Simulation summary

At the r2SCAN+rVV10 level, Sr2SnBiP (space group P21/m) shows a band gap pressure coefficient of 70.0 meV/GPa, a calculated V(dE_g/dV) of -2.36 eV, a calculated change in the smallest direct energy gap per unit volumetric strain of -2.22 eV and a bulk modulus of 33.8 GPa.
According to r2SCAN, iridium diselenide (IrSe2) (space group Pnma) has a band gap pressure coefficient of 9.4 meV/GPa, a calculated V(dE_g/dV) of -1.10 eV, a calculated change in the smallest direct energy gap per unit volumetric strain of -0.73 eV and a bulk modulus of 117 GPa.
According to r2SCAN+rVV10, silver nitrite (AgNO2) (space group Imm2) has a band gap pressure coefficient of -106 meV/GPa, a calculated V(dE_g/dV) of 3.94 eV, a calculated change in the smallest direct energy gap per unit volumetric strain of 4.36 eV and a bulk modulus of 37.3 GPa.
Experimentally, BeTe (zinc blende (B3), F-43m) has a bulk modulus of 66.8 GPa (powder, 300 K). At the r2SCAN+rVV10 level, BeTe (space group R-3m) shows a band gap pressure coefficient of -84.6 meV/GPa, a calculated V(dE_g/dV) of 1.89 eV, a calculated change in the smallest direct energy gap per unit volumetric strain of -0.92 eV and a bulk modulus of 22.4 GPa.